Computed values

rhombohedral NiF$_2$ (R-3m); r2SCAN+rVV10 (remark: the magnetic order is undecided); highest magnetic moment on any atom 1.72 μB; magnetic polarization J 0.00 T; magnetic energy difference ΔE = E$_{other}$ − E$_{FM}$ (lowest-energy other order) 0.0 meV per magnetic atom [measured: NiF2 (rutile with small orthorhombic distortion below TN, P42/mnm): ordered moment 1.96 μB (single crystal, for Ni, 10 K, high-energy nonresonant magnetic x-ray diffraction)]